DFT results

[r2SCANh] grossite CaAl₄O₇: unit cell dimension a = 12.833 Å, lattice constant b = 8.858 Å, lattice parameter c = 5.439 Å, β = 106.57 deg [measured: a = 12.886, b = 8.883, c = 5.442 Å (295 K, powder X-ray diffraction, on the paper's own axes)]
[DFT (r2SCAN)] monoclinic barium molybdenum silver phosphide (BaMoAgP₃) (Pc): magnetic moment per atom = 0.00 μB per atom
[DFT (r2SCAN)] orthorhombic BaSrBiNbO₆ (P222): conduction-band density-of-states effective mass = 1.1 m0, Nc at 300 K = 3e+19 cm^-3, energy difference between the first and second conduction bands = 0.01 eV, hole effective mass = 0.70 m0, density-of-states mass md* for holes = 0.76 m0, VB effective density of states at 300 K = 1.7e+19 cm^-3
[DFT (r2SCAN)] YScZn2Sn2 (P63/mmc), (10-14) surface, ending in Zn over Sn: Δz of surface Zn (positive away from the slab center) = -0.43 Å
[r2SCAN+U] monoclinic Ti₂GeO₅ (P2₁/c): formation energy from the elements = -2.79 eV atom⁻¹
[r2SCAN+U] monoclinic Na₃Mn₂SbO₆ (C2/m), at 600 kelvin: lattice heat conductivity = 2.8 W/m·K, monoisotopic lattice thermal conductivity = 2.8 W/m·K, κ_lat (grain size 100 nm) = 2.3 W/m·K, lattice contribution to the thermal diffusivity = 0.84 mm²/s, constant-volume heat capacity = 3.35 MJ/(m³ K), mode-heat-capacity-weighted average anharmonic linewidth as a percentage of frequency = 6.0
[EAM (force field)] orthorhombic Ti-W compound TiW₃ (Immm): V/N = 16.3 Å³ per atom
[r2SCAN+U] triclinic strontium magnesium tungsten oxide (Sr₆MgW₄O₁₈) (P1): formation energy from the elements = -2.79 eV atom⁻¹
[DFT (r2SCAN)] orthorhombic Mg-Au-Zn compound MgAuZn (Cmcm): absorptive part of the interband relative permittivity at 0.5 eV = 84, absorptive part of the interband relative permittivity at 0.75 eV = 36, absorptive part of the interband relative permittivity at 1 eV = 24, absorptive part of the interband relative permittivity at 1.25 eV = 16, absorptive part of the interband relative permittivity at 1.5 eV = 14, absorptive part of the interband relative permittivity at 2 eV = 22
[DFT (r2SCAN)] hexagonal Y-Pd-Pt-Sn compound Y₃PdPt₂Sn₃ (P6̄2m): product of resistivity and electron mean free path along the least favourable axis = 39.0 ×10⁻¹⁶ Ω m²
[r2SCAN+rVV10] orthorhombic Cs₂PdI₂Cl₂ (Pmm2): minimum Pd–Cl interatomic distance = 2.37 Å, minimum Pd–I interatomic distance = 2.60 Å, minimum Cs–Cl interatomic distance = 3.47 Å
[DFT (PBEsol)] orthorhombic Ba₄SSe₃ (Cmmm) (remark: doubtful): electron effective mass m* = 0.40 m0
[r2SCAN shifted to the HSE06 gap] tetragonal BaSO₄ (I4₁/amd): direct absorption onset at α = 1 μm⁻¹ = 7.92 eV, theoretical absorption onset relative to the band gap = 0.19 eV, direct absorption onset at α = 10 μm⁻¹ = 8.15 eV, coefficient of direct absorption for 589 nm light = 0.00 per μm, photovoltaic efficiency limit of a 0.5 μm film from direct optical transitions = 0.0 %
[DFT (r2SCAN)] tetragonal Co-Ni compound Co₅Ni₃ (I4̄m2): absorptive part of the interband relative permittivity at 0.5 eV = 74, absorptive part of the interband relative permittivity at 0.75 eV = 48, absorptive part of the interband relative permittivity at 1 eV = 37, absorptive part of the interband relative permittivity at 1.25 eV = 28, absorptive part of the interband relative permittivity at 1.5 eV = 25, absorptive part of the interband relative permittivity at 2 eV = 19
[DFT (r2SCAN)] orthorhombic silver gold germanide (AgAu₁₄Ge) (Amm2): minimum Au–Ge interatomic distance = 2.87 Å, minimum Ag–Au interatomic distance = 2.89 Å, first-neighbor distance r(Au–Au) = 2.90 Å
[r2SCAN+rVV10] rhombohedral thallium neptunium titanium sulfide (Tl₃Np₃TiS₈) (R3̄m): formation energy from the elements = -1.47 eV atom⁻¹